CaPd4In2Al (R-3m) was studied in r2SCAN, where its compression modulus equals 74 GPa.
hexagonal Co6ZnGaSi4 (P6/mmm, no. 191) was studied in PET-OMat-S (machine-learned potential), where its compression modulus equals 164 GPa.
In experiments on LiCoO2 (R-3m), the bulk modulus is 149 GPa (powder, high-pressure X-ray diffraction). Within r2SCAN, Reuss's bound, as under hydrostatic pressure, layered LiCoO2 (R-3m) is found to have a compression modulus of 162 GPa.
Within r2SCAN+rVV10, triclinic C22H18CuN2O18Yb2 (P-1, no. 2) is found to have a compression modulus of 21 GPa.